r²SCAN run on Ba3Y2O6 [Pbam] finished: mean atomic volume = 17.9 A^3/atom
r²SCAN run on Sr3CaO4 [Pm-3m] finished: mean atomic volume = 16.5 A^3/atom
r²SCAN run on Mg5Ag4Sn [P4/mmm] finished: mean atomic volume = 19.1 A^3/atom
r²SCAN run on MnFe6Co2 [C2/m] finished: mean atomic volume = 11.8 A^3/atom
PBEsol run on BeZnSi2Sb4 [I-4] finished: mean atomic volume = 25.6 A^3/atom
r2SCAN+rVV10 run on C16H18N2 [P-1] finished: mean atomic volume = 8.4 A^3/atom; vs measured: volume 9.22 Å³/atom (300 K, diffraction)
r2SCAN+D3(BJ) run on SrPtI6 [R-3m] finished: mean atomic volume = 43.1 A^3/atom
r2SCAN+D3(BJ)-ATM run on C13H10N4O5 [C2], at a pressure of 1.5 GPa finished: mean atomic volume = 8.9 A^3/atom; vs measured: C13H10N4O5 (C2) at ambient pressure: volume 9.89 Å³/atom (120 K, diffraction)
SevenNet-0 (machine-learned potential) run on ZrTi2NbN4 [P4/mmm] finished: mean atomic volume = 10.8 A^3/atom
r²SCAN run on Ti16Nb4N20H [P-4], NM calculation finished: mean atomic volume = 9.6 A^3/atom
r²SCAN run on Ti12Al3Si [Pmmm] finished: mean atomic volume = 16.5 A^3/atom
HSE06 run on In4S3 [R-3m] finished: mean atomic volume = 24.2 A^3/atom
rev-vdW-DF2 run on α-MoO3 [Pnma], (100) plane strained biaxially by -0.8% finished: mean atomic volume = 12.7 A^3/atom; vs measured: unstrained MoO3 (Pnma): volume 12.69 Å³/atom (diffraction)
r2SCAN+rVV10 run on Tl3GaSb4 [I-43m] finished: mean atomic volume = 27.7 A^3/atom
r2SCAN+D3(BJ) run on NbMoS4 [Pmmn] finished: mean atomic volume = 18.6 A^3/atom
r²SCAN run on Mo2Ni3Pt3 [Immm] finished: mean atomic volume = 13.6 A^3/atom
r²SCAN run on BaCa4Au5 [P4/mmm] finished: mean atomic volume = 24.9 A^3/atom
HSE06+D3(BJ) run on CuC2N2Se2 [P-1] finished: mean atomic volume = 18.1 A^3/atom
r²SCAN run on Ho3Os4Si13 [Pm-3n] finished: mean atomic volume = 16.8 A^3/atom
rev-vdW-DF2 run on TiS2 [R-3m] finished: mean atomic volume = 19.1 A^3/atom; vs measured: TiS2 (C2/m): volume 39.12 Å³/atom (diffraction)
r²SCAN run on CeAlCO [R-3m] finished: mean atomic volume = 14.6 A^3/atom
r2SCAN+rVV10 run on CoV2Te6 [C2/m] finished: mean atomic volume = 25.0 A^3/atom
r²SCAN run on Ag2CdSnSe4 [Pc] finished: mean atomic volume = 28.1 A^3/atom
r²SCAN run on Ti3CO3 [P21/m] finished: mean atomic volume = 10.6 A^3/atom
r2SCAN+rVV10 run on Fr5CuPoO2 [P4/mmm] finished: mean atomic volume = 39.5 A^3/atom
r²SCAN run on LuMn6AlGe5 [P6mm] finished: mean atomic volume = 14.5 A^3/atom
r²SCAN run on α-CuInSe2, (110) plane strained biaxially by +0.8% finished: mean atomic volume = 24.8 A^3/atom; vs measured: unstrained CuInSe2 (I-42d): volume 24.30 Å³/atom (293 K, diffraction)
r2SCAN+rVV10 run on Ba6P2NF3 [C2/m] finished: mean atomic volume = 27.7 A^3/atom
SCAN run on Rb3P [P63/mmc] finished: mean atomic volume = 40.2 A^3/atom
r²SCAN run on Lu5Ru2O12 [C2/m] finished: mean atomic volume = 12.3 A^3/atom
r²SCAN run on garnet-type Cd3Sc2Ge3O12 finished: mean atomic volume = 12.1 A^3/atom; vs measured: volume 12.08 Å³/atom (diffraction)
LDA run on NiAs-type TiAs [P63/mmc], at a pressure of 2 GPa finished: mean atomic volume = 16.5 A^3/atom